Computed values

Q: What does HSE06 give for Sr3V2O8 (space group R-3m)?
A: The theoretical Eg^dir is 5.48 eV and the theoretical band gap with SOC is 5.29 eV.
In the lab, it shows an optical gap of 3.75 eV (powder, diffuse reflectance edge) and an optical gap of 3.85 eV (rhombohedral, fundamental absorption boundary, optical absorption).

Task: estimate the r2SCAN+U result for CuBe4O5 (space group P-4m2).
Answer: theoretical Eg^dir 1.46 eV

Task: estimate the HSE06 result for the thallium vanadium chloride TlV₂Cl₆ (space group #12).
Answer: theoretical Eg^dir 1.00 eV

Task: estimate the r2SCAN result for the calcium hafnium oxide CaHfO₃ (space group #99).
Answer: theoretical Eg^dir 4.70 eV and theoretical band gap with SOC 4.33 eV

Task: estimate the r2SCAN+rVV10 result for C₃H₅N₅O₃Zn (space group #9).
Answer: theoretical Eg^dir 5.06 eV

Q: What does HSE06 give for the rubidium sodium mercury bromide RbNaHg₂Br₆ (space group #148)?
A: The theoretical Eg^dir is 3.26 eV, the theoretical band gap with SOC is 3.11 eV and the theoretical direct band gap with SOC is 3.12 eV.

Task: estimate the r2SCAN result for K₂Mg(CO₃)₂ (space group #166).
Answer: theoretical Eg^dir 4.85 eV

Q: What does HSE06 give for Mg2PaOsO8 (space group Cmmm)?
A: The theoretical Eg^dir is 1.60 eV.

Q: What does r2SCAN+U give for the barium erbium copper oxide Ba₂ErCu₃O₆ (space group #123) (remark: 4f levels left out)?
A: The theoretical Eg^dir is 1.54 eV.

Q: What does r2SCAN+rVV10 give for Ba2HTeF (space group I-4m2)?
A: The theoretical Eg^dir is 2.20 eV and the theoretical band gap with SOC is 1.96 eV.

Q: What does HSE06 give for Na₈CdSb₂O₁₀ (space group #2)?
A: The theoretical Eg^dir is 3.71 eV.

Q: What does r2SCAN+rVV10 give for the thallium silver barium bromide Tl₂AgBaBr₅ (space group #36)?
A: The theoretical Eg^dir is 2.94 eV and the theoretical band gap with SOC is 2.74 eV.

Q: What does r2SCAN give for the strontium bismuth oxide Sr₂Bi₂O₅ (space group #11)?
A: The theoretical Eg^dir is 2.73 eV and the theoretical band gap with SOC is 2.62 eV.

Task: estimate the r2SCAN result for CaZnGeO₄ (space group #63).
Answer: theoretical Eg^dir 3.03 eV

Q: What does HSE06 give for Cs₂PuBr₄F₂ (space group #12)?
A: The theoretical Eg^dir is 2.44 eV.

Q: What does r2SCAN+rVV10 give for C24H40N2O4 (space group P-1)?
A: The theoretical Eg^dir is 3.72 eV.

Q: What does HSE06 give for C12H15NO5 (space group P21)?
A: The theoretical Eg^dir is 3.54 eV and the theoretical band gap with SOC is 3.51 eV.

Task: estimate the HSE06 result for the calcium iridium oxide Ca₂Ir₃O₈ (space group #12).
Answer: theoretical Eg^dir 1.50 eV

Q: What does HSE06 give for RbScSnBr6 (space group P312)?
A: The theoretical Eg^dir is 3.63 eV, the theoretical band gap with SOC is 3.50 eV and the theoretical direct band gap with SOC is 3.52 eV.

Q: What does HSEsol give for Rb₃Ta₂AsS₁₁ (space group #9)?
A: The theoretical Eg^dir is 2.84 eV.
Measurements on it find an optical gap of 2.21 eV (powder, electronic absorption spectroscopy).

Q: What does r2SCAN+U give for the magnesium molybdenum oxide MgMo₂O₅ (space group #63)?
A: The theoretical Eg^dir is 1.71 eV and the theoretical band gap with SOC is 1.67 eV.

Q: What does HSE06 give for the cesium palladium telluride Cs₂Pd₃Te₄ (space group #69)?
A: The theoretical Eg^dir is 1.36 eV, the theoretical band gap with SOC is 1.12 eV and the theoretical direct band gap with SOC is 1.33 eV.

Task: estimate the PBE result for CuSiO₃·H₂O (space group #148).
Answer: theoretical Eg^dir 0.95 eV
As measured, it has a band gap of 3.8 eV (rhombohedral dioptase, hexahydrate, powder, 300 K, UV-VIS reflectance).

Task: estimate the HSE06 result for HfVO4 (space group C2/m).
Answer: theoretical Eg^dir 3.09 eV and theoretical band gap with SOC 3.04 eV

Task: estimate the HSE06 result for Cs₂SCl₄ (space group #139).
Answer: theoretical Eg^dir 3.58 eV and theoretical band gap with SOC 3.55 eV

Q: What does PBEsol give for Li₆C₃Cl₂ (space group #12)?
A: The theoretical Eg^dir is 1.51 eV.

Q: What does HSE06 give for C₁₀H₁₄GeN₆O₄ (space group #15)?
A: The theoretical Eg^dir is 4.03 eV and the theoretical band gap with SOC is 3.96 eV.

Q: What does HSE06 give for Ag3BiS3 (space group R3c)?
A: The theoretical Eg^dir is 2.19 eV, the theoretical band gap with SOC is 1.28 eV and the theoretical direct band gap with SOC is 1.69 eV.

Task: estimate the HSE06 result for Tl₂HgSiTe₄ (space group #121).
Answer: theoretical Eg^dir 1.03 eV

Task: estimate the r2SCAN+U result for the calcium iron oxide Ca₂Fe₇O₁₁ (space group #12).
Answer: theoretical Eg^dir 0.80 eV

Task: estimate the HSE06 result for NiSbO₂ (space group #20).
Answer: theoretical Eg^dir 0.83 eV and theoretical band gap with SOC 0.82 eV

Q: What does HSE06 give for Cd₆GeO₈ (space group #225)?
A: The theoretical Eg^dir is 1.43 eV and the theoretical band gap with SOC is 1.41 eV.